DFT-LDA predicts that ordered W0.5Mo0.5Ni (space group P4/mmm) (remark: doubtful) has an average Fermi velocity of 3.609 10⁵ m/s.
r2SCAN+rVV10 predicts that a film of tetragonal CrO2(100) on tetragonal GeO2(100) (remark: this method failed a lab check: work of separation) has an ideal work of separation (W_sep) of 2.92 J/m².
r²SCAN gives BaAl2GeSi (space group P3m1) a ρλ product along the least favorable axis of 302 ×10⁻¹⁶ Ω m².
HSE gives Cu3B7O13I boracite a calculated band gap Eg of 2.48 eV.
r²SCAN predicts that Ba3Si6O12N2 (space group P-3) has an E_hull of 0.0 meV per atom, an atomisation energy per atom of 6.31 eV atom⁻¹ and a density of 4.18 g cm⁻³.
HSE06 with spin-orbit coupling predicts that In3 Li3 Pt4 Sn1 Ti4 (space group R3m) has a calculated band gap Eg of 1.29 eV.
r²SCAN gives WAs2 (tungsten arsenide) (space group Cmc21) an average QTAIM charge of W of 0.83 e and an average QTAIM charge of As of -0.41 e.
GGA-PBEsol predicts that AgNiIn3 intermetallic (space group P3m1) has an atomic volume of 19.5 Å³/atom.
r²SCAN predicts that Sc2Co (space group I4/mcm) has a bulk modulus of 75 GPa.
HSE06 + spin-orbit coupling gives the In0.4375Al0.25Ga0.3125As0.375P0.625–AlAs1−xPx (x = 0.5625) heterointerface on GaAs(001) a conduction band offset ΔEc (positive if lower in In0.4375Al0.25Ga0.3125As0.375P0.625) of -0.323 eV, a valence band offset ΔEv (positive if lower in AlAs0.4375P0.5625) of 0.373 eV, a calculated energy gap of In0.4375Al0.25Ga0.3125As0.375P0.625 of 1.852 eV and a calculated energy gap of AlAs0.4375P0.5625 of 1.902 eV.
r²SCAN predicts that Y4AlS3 (yttrium aluminum sulfide) (space group I4/mmm) has an atomic volume of 22.7 Å³/atom.
r²SCAN predicts that MgNi2IrC (space group P4/mmm) has a bandgap calculated with spin–orbit coupling (SOC) of 0.00 eV.
r²SCAN gives epsilon-Co (space group P4132) a per-axis rms displacement of Co atoms from equilibrium at 0 K of 0.043 Å.
r²SCAN predicts that LiBa3Re2O9 (lithium barium rhenium oxide) (space group P-3m1) has a calculated band gap Eg of 0.00 eV.
r²SCAN gives Au8Zn2Ga intermetallic (space group C2/m) an Au 5d PDOS at EF (states/eV/Au atom) of 0.072, a Zn 3d PDOS at EF (states/eV/Zn atom) of 0.005, a Ga 4s PDOS at EF (states/eV/Ga atom) of 0.14 and a Ga 4p PDOS at EF (states/eV/Ga atom) of 0.35.
r²SCAN predicts that Cu2MgSnSe4 (copper magnesium tin selenide) (space group I-4) has an rms vibrational amplitude of copper in the c direction at 298 K of 0.135 Å, a Cu RMS displacement ⊥ c at 298 K of 0.141 Å, an rms vibrational amplitude of magnesium in the c direction at 298 K of 0.120 Å, a Mg RMS displacement ⊥ c at 298 K of 0.122 Å, an rms vibrational amplitude of tin in the c direction at 298 K of 0.102 Å and a Sn RMS displacement ⊥ c at 298 K of 0.102 Å.
r²SCAN predicts that the (10-12) surface of Bi2 Cl6 Cs3 F3 (space group P-3m1) has a γ_surf of 0.15 J/m².
r2SCAN+U predicts that MnVF4 (manganese vanadium fluoride) (space group Cmmm) has a per-axis rms displacement of Mn atoms from equilibrium at 298 K of 0.090 Å, a per-axis rms displacement of V atoms from equilibrium at 298 K of 0.081 Å and a per-axis rms displacement of F atoms from equilibrium at 298 K of 0.114 Å.
r2SCAN+U predicts that RbCeMnO4 (rubidium cerium manganese oxide) (space group Imma) has an E_form of -2.45 eV atom⁻¹.
r2SCAN+rVV10 gives Cs2PaI5Br (space group I4mm) a maximum spin moment within an atomic sphere of 0.98 μ_B.
r²SCAN gives Sr3ZnAl3Ge2 (strontium zinc aluminum germanide) (space group P-62m) a Sr 4d PDOS at EF (states/eV/Sr atom) of 0.28, a Zn 3d PDOS at EF (states/eV/Zn atom) of 0.021, an Al 3p PDOS at EF (states/eV/Al atom) of 0.35, a Ge 4s PDOS at EF (states/eV/Ge atom) of 0.045 and a Ge 4p PDOS at EF (states/eV/Ge atom) of 0.26.
r²SCAN gives Sc2Pd2Sn intermetallic (space group R-3m) a Sc 3d PDOS per atom integrated over occupied states of 1.8, a centroid of the occupied Sc 3d PDOS (EF = 0) of -2.22 eV, a Pd 4d PDOS per atom integrated over occupied states of 9.3, a centroid of the occupied Pd 4d PDOS (EF = 0) of -3.56 eV, a Sn 5s PDOS per atom integrated over occupied states of 1.4 and a centroid of the occupied Sn 5s PDOS (EF = 0) of -8.06 eV.
GFN1-xTB (tight binding) predicts that GaAl4As5 (space group I-4m2) has a ΘD (elastic) of 309.0 K.
r²SCAN predicts that Ca2Cu7Zn3 (space group P2/m) has an abs. cross section per particle volume (small sphere in water, 400–700 nm) of 31 μm²/μm³ and an abs. cross section per particle volume (small sphere in water, 700–1350 nm) of 2.0 μm²/μm³.
r²SCAN gives RhIn5 intermetallic (space group I4/mcm) an ε2 at 3 eV excluding the intraband (Drude) term of 20 and an ε2 at 5 eV excluding the intraband (Drude) term of 5.4.
HSE gives CsMgF3 (space group R-3m) an atomic volume of 16.5 Å³/atom.
r2SCAN+rVV10 predicts that a film of hexagonal HfB2(10-11) on trigonal Sb2Te(0001) has an ideal work of separation (W_sep) of 1.02 J/m², a minimum interfacial distance of 2.42 Å and a ΔΦ (HfB2 relative to Sb2Te) of -0.07 eV.
SevenNet-l3i5 (machine-learned potential) predicts that ScVTa2O8 (space group P2) has a Hill-averaged shear modulus GH of 57.40 GPa, an isotropic Young's modulus in the Voigt–Reuss–Hill (VRH) scheme of 156.3 GPa, a Poisson's ratio from the Hill-averaged bulk and shear moduli of 0.361, a longitudinal wave velocity of the polycrystalline aggregate of 6.179 km s⁻¹, a S-wave velocity of the polycrystalline material of 2.879 km s⁻¹ and a ΘD (elastic) of 425.1 K.
r²SCAN predicts that Ge substituting for In at the TiN(001)/InP(001) interface (areal density 0.72 × 10¹⁴ cm⁻²) (remark: a nearly equal site gives another shift; the Fermi level reaches a band edge; an idealized interface; this method failed its lab check on Si and Ge) has a ΔφBn, doped minus clean interface of -0.06 eV.
r²SCAN gives Li2Lu2Y4N7 (lithium lutetium yttrium nitride) (space group I4/mmm) a density of 6.85 g cm⁻³, an energy above the convex hull of competing phases of 149 meV per atom, an atomisation energy per atom of 5.66 eV atom⁻¹ and a N(EF) of 0.13 per eV per atom.
PBE0 predicts that BaHgSe2 (barium mercury selenide) (space group Pmc21) (structure relaxed with r2SCAN+rVV10) has a calculated band gap Eg of 2.15 eV. When BaHgSe2 (Pmc21) is measured, the band gap is 1.56 eV (optical diffuse reflectance spectroscopy).
MS2 predicts that ordered Mg0.5Zn0.5Se (space group Pmn21) (remark: doubtful: it includes the strain energy of another functional's geometry) has a relative energy vs. I-42d ordering of 1.547 meV per atom.